1. cubic perovskite SrNbO3 in Pm-3m: r2SCAN+rVV10 magnetization M 0.0 Bohr magnetons per atom
2. F4 In2 Mg1 in C2/c, (010) surface, terminated by 2 In, with 2 F and MgF$_2$ beneath: DFT (r2SCAN) mean in-plane tensile surface stress 0.2 N/m
3. NaZn13-type LaCo$_{13}$: r2SCAN + SOC magnetization due to electron spin 1.48 T; vs experimental value: saturation moment per atom 1.47 μB (NaZn13 type)
4. Ca1 In5 in Cmmm: DFT (r2SCAN) interband part of Im ε(ω) at a photon energy of 0.5 eV 102, interband part of Im ε(ω) at a photon energy of 0.75 eV 89, interband part of Im ε(ω) at a photon energy of 1 eV 87, interband part of Im ε(ω) at a photon energy of 1.25 eV 65, interband part of Im ε(ω) at a photon energy of 1.5 eV 45, interband part of Im ε(ω) at a photon energy of 2 eV 21
5. Ag1 Ca6 Mg1 in I4/mmm: DFT (r2SCAN) average Bader volume per Ca atom 29.9 Å^3, average Bader volume per Mg atom 54.9 Å^3, average Bader volume per Ag atom 49.7 Å^3
6. alpha′-Ga$_2$S$_3$ in Cc: r2SCAN + SOC r2SCAN gap with SOC 2.33 eV; vs experimental value: band gap 3.05 eV (monoclinic, single crystal, 300 K, thermoreflectance)
7. Ge1 Li2 Mn1 Se4 in Pmn2$_1$: DFT (r2SCAN) electron effective mass 1.10 m_e
8. Cu1 Lu1 O1 S1 in P4/nmm: DFT (r2SCAN) electronic band gap at the r2SCAN level without SOC 1.75 eV
9. gamma-In$_2$Se$_3$: r2SCAN + SOC electrical conductivity per relaxation time σ/τ of the undoped material at 900 K 0.00073 ×10¹⁸ per Ω m s
10. chalcopyrite BeSiAs$_2$, positive charge carriers (holes): r2SCAN + SOC (S²σ/τ)_max at T = 300 K subject to abs(S) ≥ 100 μV/K 8.1 ×10¹⁰ W/(m K² s), (S²σ/τ)_max at T = 600 K subject to abs(S) ≥ 100 μV/K 33 ×10¹⁰ W/(m K² s)
11. Cs2AlH5 in P4/mmm: DFT (PBEsol) low-frequency dielectric constant 9
12. LaCoAl11 in C2/m: DFT (r2SCAN) main component V$_{zz}$ of the EFG tensor at La -2.27 ×10²¹ V/m², asymmetry parameter of the electric field gradient at La 0.01, magnitude of C$_Q$(La) 11.3 MHz, max. NQR freq. (La) 2.42 MHz, main component V$_{zz}$ of the EFG tensor at Co 1.12 ×10²¹ V/m², asymmetry parameter of the electric field gradient at Co 0.78